DFT results

Mg$_4$CuGa intermetallic [I422, #97], biaxial ε$_∥$ = -1.5%, (100) plane / HSE03 / D(E) averaged from about 0.2 eV below to about 0.2 eV above E$_F$ 0.370 states/eV per atom / average in-plane stress (σ$_{xx}$ + σ$_{yy}$)/2 (tensile > 0) -0.320 GPa
AlZnON [Pmc2$_1$, #26] / DFT-r2SCAN / volumetric mass density 4.58 g/cc / decomposition energy ΔE$_d$ (compound minus competing phases) 59 meV/atom / E$_{coh}$ 4.81 eV per atom
RbPmTe$_2$ (rubidium promethium telluride) [R$\bar{3}$m, #166] / r2SCAN+rVV10 / m$_e$* (∥ ab) 0.42 m₀ / effective mass of electrons along the crystallographic c axis 0.72 m₀
non-crystalline 54HfO$_2$·24SiO$_2$·11TiO$_2$·11ZrO$_2$ / r2SCAN+rVV10 (remark: a learned potential made the glass) / specific mass 6.77 g/cc
C6O2F4 [P21/c] / r2SCAN+rVV10 / volume per atom 11.5 Å3/atom [experiment: volume = 12.27 Å³/atom (100 K, diffraction)]
RbAuBi$_2$ intermetallic [P2/m, #10] / r2SCAN+rVV10 / volume per atom 34.6 Å3/atom
NbO (niobium oxide) [P4/nmm, #129] / DFT-PBEsol / lowest zone-centre optic mode frequency (negative when imaginary) -211.3 cm-1
PbAgAsTe$_3$ [P2$_1$/m, #11] / r2SCAN+rVV10 / number of electrons in occupied 4d states per Ag atom 9.9 / centroid of the occupied Ag 4d PDOS (E$_{VBM}$ = 0) -4.24 eV / number of electrons in occupied 6s states per Pb atom 1.9 / centroid of the occupied Pb 6s PDOS (E$_{VBM}$ = 0) -7.84 eV / number of electrons in occupied 6p states per Pb atom 1.9 / centroid of the occupied Pb 6p PDOS (E$_{VBM}$ = 0) -3.38 eV
Fe3Ni [Cmmm] / DFT-r2SCAN (remark: metallic, and in good metals electrons carry most of the heat) / ratio of bulk to shear moduli (K/G) 3.46 / compressional wave velocity 5.55 km s⁻¹ / S-wave velocity V$_S$ 2.53 km s⁻¹ / v$_m$ 2.86 km s⁻¹ / θ$_{Debye}$ 377 K / glass limit of κ$_{lat}$ 1.2 W m-1 K-1
CaBi2PtO6 [R3] / DFT-r2SCAN / Froehlich coupling parameter of the electron polaron 2.45 / polaron binding energy for electrons 97 meV / electron polaron effective mass 1.2 m₀ / hole polaron coupling constant (Froehlich alpha) 3.61 / E$_b$ (hole polaron) 145 meV / polaronic hole mass 3.7 m₀
monoclinic HfO$_2$ [P2$_1$/c, #14], S incorporated on the O sublattice adjacent to Cu at an interstitial site / DFT-HSE06 (remark: a level of S_O–Cu_i may be missing; shallow levels aren't counted) / minimum stable defect charge q -1 e
K$_3$LiPb$_3$O$_8$ (potassium lithium lead oxide) [R$\bar{3}$m, #166] / DFT-r2SCAN / nearest-neighbour Pb–O distance 2.18 Å / nearest-neighbour Li–O distance 2.25 Å / nearest-neighbour K–O distance 2.66 Å
YNiIn$_2$ intermetallic [Cmcm, #63] / DFT-r2SCAN / α$_V$/3 at 300 K 13.5 ×10⁻⁶ K⁻¹ / average linear CTE (300–1000 K) 13.9 ×10⁻⁶ K⁻¹ / fully quasi-harmonic thermal expansion coefficient at 300 K 14.6 ×10⁻⁶ K⁻¹ / mean Gruneisen coefficient γ(300 K) 1.79 / (∂P/∂T)_V at 300 K 3.5 MPa/K / relative volume increase due to zero-point motion 0.39 % of volume
SrAg$_2$SnSe$_4$ (strontium silver tin selenide) [I222, #23] / r2SCAN with spin–orbit coupling (remark: The undoped crystal's own electrons and holes change the coefficient by 10 μV/K or more up to 10¹⁸ per cm³ at 300 K, up to 10¹⁹ at 600 K and up to 10¹⁹ at 900 K, and the second set's often at heavier doping and lower temperature too. Those values hang on the gap, and on giving electrons and holes the same relaxation time. r2SCAN usually makes a gap too narrow. HSE06 gives these bands a gap of 0.62 eV) / undoped electrical conductivity over relaxation time along the a axis at 300 K 0.026 ×10¹⁸ per Ω m s / undoped electrical conductivity over relaxation time along the a axis at 600 K 0.47 ×10¹⁸ per Ω m s / undoped electrical conductivity over relaxation time along the a axis at 900 K 1.6 ×10¹⁸ per Ω m s / undoped conductivity σ along lattice vector b divided by scattering time τ at 300 K 0.021 ×10¹⁸ per Ω m s / undoped conductivity σ along lattice vector b divided by scattering time τ at 600 K 0.37 ×10¹⁸ per Ω m s / undoped conductivity σ along lattice vector b divided by scattering time τ at 900 K 1.3 ×10¹⁸ per Ω m s
ScSb$_3$Te$_6$ [R$\bar{3}$m, #166], H at an interstitial site / r2SCAN+rVV10 with HSE06 band edges / (+1/-1) CTL above the VBM 0.65 eV / (+1/-1) CTL below the CBM 0.33 eV
Al$_3$CuRhCoHf$_3$ [P$\bar{6}$, #174] / DFT-r2SCAN / density of states at the Fermi energy including spin-orbit interaction 0.23 per eV per atom / cohesive energy with SOC 5.37 eV per atom
C$_{15}$H$_{13}$MnN$_2$O$_4$ [P$\bar{1}$, #2] / r2SCAN with spin–orbit coupling / valence-band spin splitting 0.00 meV / valence-band spin-splitting strength α$_v$ 0.00 eV Å / SOC-induced conduction-band spin splitting 0.00 meV / SOC-induced spin-splitting parameter α (conduction band) 0.00 eV Å
Ta$_2$Mo$_3$Ni intermetallic [R$\bar{3}$m, #166] / MACE-MPA-0 (machine-learned potential) / enthalpy of formation -0.01 eV per atom
C7H8AgN3O4 [P-1] / r2SCAN with spin–orbit coupling / valence-band spin splitting 0.00 meV / valence-band spin-splitting strength α$_v$ 0.00 eV Å / SOC-induced conduction-band spin splitting 0.00 meV / SOC-induced spin-splitting parameter α (conduction band) 0.00 eV Å
BaCu$_2$V$_2$O$_8$ (barium copper vanadium oxide) [P$\bar{1}$, #2] / DFT-r2SCAN / energy separation to the next valence band of the same spin 0.22 eV
La$_2$AlPb intermetallic [Amm2, #38] / MACE-MPA-0 (machine-learned potential) / lowest zone-centre optic mode frequency (negative when imaginary) 60.43 cm-1
ThPt2Ge2 [P4/nmm] / DFT-r2SCAN / real permittivity ε′ at 633 nm 1.8 / imaginary permittivity ε″ at 633 nm 17
Pd$_3$Pt$_3$Cu$_4$ intermetallic [P2/c, #13], (2,2) superlattice / r2SCAN+D3(BJ)-ATM / volume per atom 13.7 Å3/atom
Y$_2$ZnSb (yttrium zinc antimonide) [Amm2, #38] / r2SCAN+rVV10 / real permittivity ε′ at 633 nm 5.4 / imaginary permittivity ε″ at 633 nm 12
HfZrPt6 [P4/mmm] / DFT-r2SCAN / absorptive part of the interband relative permittivity at 3 eV 31 / absorptive part of the interband relative permittivity at 5 eV 10
Ga$_4$BAs$_5$ [I$\bar{4}$m2, #119] / PET-OMat-S+D3(BJ) (machine-learned potential) / isotropic shear modulus μ (Hill approximation) 44.83 GPa / aggregate Young's modulus Y (VRH) 112.5 GPa / C$_{11}$ 143.4 GPa / C$_{12}$ 32.12 GPa / C$_{13}$ 51.58 GPa / C$_{33}$ 129.7 GPa
Cs$_4$RbI$_5$ (cesium rubidium iodide) [Immm, #71] / DFT-HSE06 / computed minimum vertical gap between the valence and conduction bands 4.95 eV / computed E$_g$ (with SOC) 4.61 eV / computed lowest direct energy gap with spin–orbit effects 4.61 eV
Bi$_2$Sb$_4$Se$_4$Te$_5$ [Cm, #8], 2D sheet, 2-layer-thick film / HSE06+D3(BJ) / computed band-gap energy 0.51 eV
Fm-3m BaS(100) on I4/mmm Ba2ZrO4(001) / r2SCAN+rVV10 / work of separation 0.48 J m-2 / shortest nearest-neighbor distance across the interface 2.77 Å / interface dipole potential 0.93 eV
corundum Al$_2$O$_3$, interstitial Hf (Hf$_\text{i}$) diffusion, q = +2 / DFT-HSE06 (remark: this method missed its lab check) / diffusion barrier along [0 0 1] 2.85 eV
UCoSi$_2$ (uranium cobalt silicide) [Cmcm, #63] / DFT-r2SCAN / volume per atom 16.1 Å3/atom
Cs2MgH4 [I4/mmm], +1.6% uniaxial strain along [100] / DFT (LDA) / computed band-gap energy 2.74 eV